First-principles data

Calculations on C28H36S2 (#2) with r2SCAN+rVV10 yield a cell volume per atom of 8.5 Å³ per atom.
With r²SCAN, we obtain for NbZr2Mg (#123) a cell volume per atom of 21.4 Å³ per atom.
With r²SCAN, we obtain for Ga16Co3Sm4 (#123) a cell volume per atom of 17.6 Å³ per atom. In experiments on Ga16Co3Sm4 (P4/mmm), the volume is 17.81 Å³/atom (293 K, diffraction).
With LAK, we obtain for Au2Hf (#139) a cell volume per atom of 19.1 Å³ per atom.
Calculations on Pb3Mn5V2O16 (P-3m1) with r2SCAN+U yield a cell volume per atom of 12.5 Å³ per atom. Experiment gives it a volume of 12.65 Å³/atom (diffraction).
With r2SCAN+U, we obtain for Co2Sr3O4Cl2 (#139) a cell volume per atom of 16.4 Å³ per atom.
Calculations on PdLaAsO (#129) with r²SCAN yield a cell volume per atom of 18.8 Å³ per atom.
Calculations on NiFeMn2B2 (#42) with r²SCAN yield a cell volume per atom of 8.9 Å³ per atom.
With r2SCAN+SOC, we obtain for Ir2Ti2Y (#69) a cell volume per atom of 19.2 Å³ per atom.
Calculations on La2Ba3Sb4 (#14) with r2SCAN+rVV10 yield a cell volume per atom of 37.7 Å³ per atom.
With r2SCAN+rVV10, we obtain for Tl2LiNaI4 (#10) a cell volume per atom of 35.6 Å³ per atom.
With r2SCAN+rVV10, we obtain for Np2AgTl2Se6 (#2) a cell volume per atom of 29.9 Å³ per atom.